Simulation summary

Task: estimate the DFT (r2SCAN) result for SrIn6Sn2 in P-3m1, No. 164.
Answer: number of electrons in occupied 5p states per Sn atom 2.7 and occupied Sn 5p band centre relative to EF -2.67 eV

Q: What does DFT (r2SCAN) give for Ti3VPd in Ima2, No. 46?
A: The μ_V is 0.30 Bohr magnetons.

Task: estimate the DFT-PBEsol result for TiGeAs in P4/nmm.
Answer: net magnetization 0.00 Bohr magnetons per atom

Task: estimate the r2SCAN+rVV10 result for LiBr7 in P-1, No. 2.
Answer: calculated Eg^dir 1.49 eV

Task: estimate the DFT (r2SCAN) result for La5ZnPb3 in P63/mcm.
Answer: Drude plasma frequency 2.12 eV, rms band velocity at the Fermi level 2.68 ×10⁵ m/s, ρλ 32.4 ×10⁻¹⁶ Ω m², lowest plasma frequency ωp 1.29 eV, maximum plasma frequency 3.20 eV and ρ × λ (best axis) 15.4 ×10⁻¹⁶ Ω m²

Q: What does DFT (r2SCAN) give for LiLa(CO3)2 in C2/c (at 600 K)?
A: The third-order anharmonic force in classically sampled thermal configurations as a percent of the harmonic force is 19.

Q: What does mBEEF give for ordered Ba0.5Sr0.5Mg2Ag3 in P6/mmm, No. 191?
A: The mean atomic volume is 23.4 Å³ per atom.

Task: estimate the r2SCAN+rVV10 result for cobalt phosphoselenide in Pbca, No. 61.
Answer: G 115 GPa and Young modulus 274 GPa

Task: estimate the r2SCAN+rVV10 result for BaYAu2Sb2 in P-3m1.
Answer: CIE L* 77, color coordinate a* -1, CIELAB b* 9 and colour coordinate C* (CIELAB) 9

Task: estimate the hybrid DFT (HSE06) result for IrN2Cl4 in P-1.
Answer: calculated band-gap energy 1.06 eV

Q: What does r2SCAN+U give for CaCr2O4 in Pmmn?
A: The mean phonon frequency ⟨ω⟩ for Ca atoms is 226 cm^-1, the mean phonon frequency ⟨ω⟩ for Cr atoms is 323 cm^-1 and the mean phonon frequency ⟨ω⟩ for O atoms is 470 cm^-1.

Task: estimate the r2SCAN+rVV10 result for Ba2MnAs2 in Ibam, No. 72.
Answer: G 20.5 GPa, Young modulus 52.9 GPa, Poisson coefficient 0.29, mass density 5.23 g/cm3, bulk modulus (K) 42.8 GPa and elastic anisotropy (universal index) 0.39

Q: What does hybrid DFT (HSE06) give for Cu3Nb2O8 in P-1?
A: The calculated band-gap energy is 3.31 eV.
In experiments on Cu3Nb2O8 (P-1), the band gap is 2.5 eV (film, 145 nm, 295 K, UV-vis absorption edge).

Task: estimate the DFT-PBEsol result for ilmenite-type CuVO3 in R-3, No. 148 (temperature: 300).
Answer: κL in the highest-conductivity direction (BTE, PBEsol, 300 K) 4.46 W/(m·K), average κL at 300 K without isotope scattering (PBEsol, phonon BTE) 3.79 W/(m·K), 4ph share of the total scattering rate of heat-carrying phonons in a PBEsol phonon BTE calculation at 300 K 19.4 %, thermal-conductivity-weighted median phonon mean free path Λ50 at 300 K (Boltzmann transport, PBEsol) 16.0 nm, a-axis lattice thermal conductivity at 300 K (BTE, PBEsol) 4.46 W/(m·K) and b-axis lattice thermal conductivity κ_lat at 300 K (PBEsol, phonon BTE) 4.46 W/(m·K)

Task: estimate the r2SCAN+U result for Lu3Ni5O12 in Ia-3d, No. 230.
Answer: Pugh ratio (K/G) 2.47, longitudinal wave velocity 5.92 km/s, S-wave velocity VS 3.03 km/s, average sound velocity 3.40 km/s, T_Debye 455 K and theoretical minimum κL 1.3 W/(m·K)

Q: What does DFT (r2SCAN) give for La3NiAg in C2/m, No. 12?
A: The electric field gradient Vzz at Ni is -7.00 ×10²¹ V/m², the quadrupole asymmetry parameter for nickel is 0.81, the size of the Ni NMR quadrupolar coupling CQ is 27.4 MHz, the highest nuclear quadrupole resonance frequency of nickel is 15.1 MHz, the electric field gradient Vzz at Ag is -7.82 ×10²¹ V/m² and the quadrupole asymmetry parameter for silver is 0.45.

Q: What does r2SCAN+rVV10 give for BaSr3As3 in P213?
A: The average QTAIM charge of Ba is 1.23 e, the average QTAIM charge of Sr is 1.39 e and the average QTAIM charge of As is -1.80 e.

Task: estimate the PBEsol+DMFT at 600 K with U = 8.5 eV result for CuNi3O6 in Cmmm (u: 8.5, double counting: following, bands: pbesol, kelvin: 600).
Answer: magnetic-ion contribution to the states at the poorer edge of the DMFT gap (0 if there is no gap or a wide band sets it) 0.00 %

Task: estimate the r2SCAN+rVV10 result for C2H3CdCl2N3S in P21/c, No. 14.
Answer: hole effective mass at 4° from the a axis 3.8 mₑ, effective mass of holes in the b direction 8.9 mₑ and hole effective mass at 4° from the normal to the ab plane 36 mₑ

Q: What does DD-RSH-CAM give for the N vacancy (VN) in MgAl2SiN4 in I-42m, No. 121?
A: The trap level Et − Ev (0/1−) is 5.14 eV and the trap depth Ec − Et (0/1−) is 0.36 eV.

Q: What does DFT (r2SCAN) give for SrRu2Ge2 in I4/mmm, No. 139?
A: The a-axis plasma energy is 2.9 eV and the Drude plasma energy ħω_p in the c direction is 2.7 eV.

Q: What does SevenNet-l3i5 (machine-learned potential) give for MgLaCu2 in Fm-3m?
A: The lowest zone-center optical phonon frequency (negative if imaginary) is 48.23 cm^-1.

Q: What does DFT (r2SCAN) give for Ta3WB4 in Amm2, No. 38?
A: The Fermi-level density of states is 0.27 per eV per atom.

Task: estimate the hybrid DFT (HSE06) result for the (100) surface of Mg6TiO8 in Fm-3m (ending in O over Mg4O2, from the bulk band edges).
Answer: surface IP 6.52 eV

Task: estimate the r2SCAN with HSE06 band edges result for a S dopant on an O site (SO) in alpha-PbO2-type germanium oxide (in the growth that favours it most) (remark: further charges may be stable).
Answer: defect formation energy of the +2 charge state for EF at the valence band edge -0.35 eV and defect formation energy of the 0 charge state for EF at the valence band edge 3.85 eV

Task: estimate the DFT (r2SCAN) result for SnTa3Se6 in P63/mcm, No. 193.
Answer: ρ × λ (worst axis) 335 ×10⁻¹⁶ Ω m²

Q: What does DFT-PBEsol give for Be2STe in I-42d (remark: doubtful)?
A: The average electron effective mass is 0.34 mₑ.

Task: estimate the r2SCAN+D3(BJ)-ATM result for the (001) facet of KLiO in Cmce, No. 64 (9.6 Å film).
Answer: surface electron affinity χ 1.73 eV

Task: estimate the hybrid DFT (HSE06) result for Tl2Zn(SeO4)2·6H2O in P21/c.
Answer: calculated Eg^dir 5.43 eV, calculated band gap with SOC 5.27 eV and calculated Eg^dir (with SOC) 5.27 eV

Task: estimate the r2SCAN+rVV10 result for Lu(OH)2Cl in Pnma, No. 62 (at 300 K).
Answer: median phonon MFP for thermal transport 25 nm, median group velocity of heat-carrying phonons 2.3 km/s and median lifetime of the phonons responsible for heat conduction 10 ps

Task: estimate the DFT (r2SCAN) result for TiTa5C3 in C2/m, No. 12.
Answer: calculated band-gap energy 0.00 eV

Q: What does hybrid DFT (HSE06) give for the Hf-La pair (HfZr–LaZr) in m-zirconium oxide?
A: The pairing energy (Hf_Zr^0 + La_Zr^0 -> (Hf_Zr-La_Zr)^0, energy released on pairing) is 0.04 eV and the pairing energy (Hf_Zr^0 + La_Zr^1- -> (Hf_Zr-La_Zr)^1-, energy released on pairing) is 0.01 eV.